* 2H-silicon carbide, started as wurtzite: DFT-HSE06 calculated direct gap E_g,dir 5.079 eV [experimental value: SiC (cubic, F-43m): smallest direct gap 6.0 eV (300 K)]
* breithauptite (NiSb) (P63/mmc): DFT-r2SCAN volume per atom 17.1 A^3/atom [experimental value: volume 17.22 Å³/atom (diffraction)]
* marcasite-type iron diselenide: r2SCAN+rVV10 ρ 7.28 g cm⁻³, E_coh 3.78 eV/atom [experimental value: density 7.134 g/cm³ (ferroselite, 298 K, X-ray cell volume)]
* kappa-alumina, +2% biaxial strain in the (001) plane: r2SCAN+D3(BJ)-ATM calculated band gap E_g 5.67 eV [experimental value: unstrained Al2O3 (phase not stated): band gap 8.7 eV]
* LuCuSi (P63/mmc): DFT-PBE ρ 8.37 g cm⁻³, energy above the convex hull of competing phases -36 meV/atom, E_coh 4.72 eV/atom, Fermi-level density of states 0.36 per eV per atom
* ordered GeS0.5Se0.5 (Pmc21), two-dimensional crystal, 4 layers: rVV10 calculated band gap E_g 0.96 eV [experimental value: bulk GeS0.5Se0.5 (alloy, Pnma): band gap 1.38 eV (polarised absorption and photoreflectance)]
* zinc-blende gallium arsenide, -1% biaxial strain in the (001) plane: DFT-HSE06 calculated direct gap E_g,dir 1.462 eV [experimental value: unstrained GaAs (zincblende, F-43m): band gap 1.42 eV (298 K)]
* TiSi2C3 (I-4m2), +0.5% biaxial strain in the (001) plane: PET-OMAD-S (machine-learned potential) strain energy 0.565 meV/atom, avg. in-plane stress (+ = tension) 1.604 GPa
* HfSiSe (P4/nmm), wavelength: 633, thickness: 10: PBEsol, for the best-conducting or the mean polarisation lowest plasmon energy (best-conducting or mean polarization) 20.15 eV
* Sr2Pb2TeBr6 (Imm2): HSE06 with spin-orbit coupling spin splitting at the bottom of the conduction band with the HSE06 hybrid functional 195 meV, E_g (HSE06+SOC) 2.24 eV, HSE06 spin-splitting energy ΔE at the VBM 230 meV, Rashba parameter at the conduction band minimum (HSE06) 1.09 eV Å, offset of the smallest direct gap above the band gap from the HSE06 hybrid functional with spin-orbit interaction 0.13 eV, ΔE_valley (VBM, HSE06) 230 meV
* ditantalum silicide (I4/mcm), at 16 GPa: DFT (LDA) calculated band gap E_g 0.00 eV [experimental value: Ta2Si (I4/mcm) at ambient pressure: band gap 0 eV (metallic, no gap)]
* zinc-blende ZnSe (F-43m), +2% biaxial strain in the (110) plane: DFT-PBEsol volume per atom 22.9 A^3/atom [experimental value: unstrained ZnSe (F-43m): volume 22.55 Å³/atom (diffraction)]
* alpha-CsCl (Pm-3m): PET-OMAD-S (machine-learned potential) longitudinal acoustic velocity (polycrystalline average) 2.773 km s⁻¹, transverse elastic wave velocity in the polycrystal 1.589 km s⁻¹, elastic-constant Debye temperature T_D 163.0 K [experimental value: longitudinal speed of sound 2.839 km/s (CsCl structure, polycrystal, derived from elastic constants and density, VRH average), transverse speed of sound 1.585 km/s (CsCl structure, polycrystal, derived from elastic constants and density, VRH average), Debye temperature 175 K (from measurements near half the Debye temperature)]
* Ba2BiAt (P63/mmc): r2SCAN+rVV10 ρ 6.01 g cm⁻³, energy above the convex hull of competing phases 12 meV/atom
* LiZnSiPN4 (Pc): r2SCAN+rVV10 ρ 4.01 g cm⁻³, energy above the convex hull of competing phases 9 meV/atom, E_coh 4.87 eV/atom
* antimony selenide (P63mc): DFT-r2SCAN ε_∞ 8.63 [experimental value: Sb2Se3 (Sb2S3 type, Pnma): electronic permittivity 13.7 (single crystal, in the basal plane, 300 K, infrared reflectivity)]